Calculated properties

compound & symmetry & case & functional & remark & E$_f$ [eV atom⁻¹] & experimental value \\
\hline
Sn$_2$P$_2$S$_6$ (tin thiohypodiphosphate) & P-31m, no. 162 & nonmagnetic calculation & r2SCAN+rVV10 & - & -0.34 & - \\
Pb$_3$Sc$_5$ & P6$_3$/mcm, no. 193 & - & rVV10 & - & -0.40 & formation enthalpy -0.6353 eV/atom (high-temperature direct synthesis calorimetry) \\
Ag$_3$RbS$_2$ & C2/m, no. 12 & - & r2SCAN meta-GGA & - & -0.49 & - \\
Y$_2$BaSi$_3$O$_{10}$ & P2$_1$/m, no. 11 & - & r2SCAN meta-GGA & - & -3.44 & - \\
Co$_4$VHf & F-43m, no. 216 & - & r2SCAN meta-GGA & - & -0.13 & - \\
AgTaZr & P4/nmm, no. 129 & - & r2SCAN meta-GGA & - & -0.05 & - \\
Sc3Ga3Al & Cmcm & - & r2SCAN meta-GGA & - & -0.62 & - \\
SnCoCuAu & Pmmm, no. 47 & - & DFT (PBEsol) & - & 0.03 & - \\
TiSe5 & Cmcm & - & rev-vdW-DF2 & - & -0.58 & - \\
Ta3Mo2Rh & P4/mmm & - & r2SCAN meta-GGA & - & -0.32 & - \\
SnLa$_2$Te & I4$_1$/amd, no. 141 & - & r2SCAN meta-GGA & - & -1.44 & - \\
Mo$_8$Ni & I4/mmm, no. 139 & - & HSE06 hybrid DFT & - & 0.16 & - \\
alpha-lanthanum dicarbide & - & - & r2SCAN+rVV10 & - & -0.33 & formation enthalpy -17 kcal/mol (298 K) \\
KPbRhO4 & Imma & - & r2SCAN meta-GGA & - & -1.17 & - \\
Nb$_2$TiC$_3$ & I4$_1$/amd, no. 141 & - & r2SCAN meta-GGA & - & -0.78 & - \\
ZnTiF$_6$ (zinc hexafluorotitanate) & R-3, no. 148 & - & r2SCAN+U+rVV10 & - & -3.26 & - \\
Mo$_3$Ti & Immm, no. 71 & - & r2SCAN+D3(BJ)-ATM & - & -0.13 & - \\
Na3BN2 & P21/c & - & r2SCAN meta-GGA & - & -0.65 & - \\
SrO & I-43d & - & r2SCAN meta-GGA & - & -2.64 & SrO (Fm-3m): formation enthalpy -592 kJ/mol (298 K, Kubaschewski thermochemical tables) \\
LiAgK$_2$TeSe & I2$_1$2$_1$2$_1$, no. 24 & - & AM05 & doubtful: it includes the strain energy of another functional's geometry & -0.86 & - \\
K2NiCl6 & Fm-3m & - & r2SCAN+U+rVV10 & - & -1.31 & - \\
Ti$_6$CSb & R-3, no. 148 & - & r2SCAN+SOC & doubtful: it includes the strain energy of another functional's geometry & -0.49 & - \\
Sr0.75Ca1.25SiO4 & P21/c & random alloy & r2SCAN meta-GGA & - & -3.29 & - \\
SrAu4As2 & P42/mnm & - & r2SCAN meta-GGA & - & -0.36 & - \\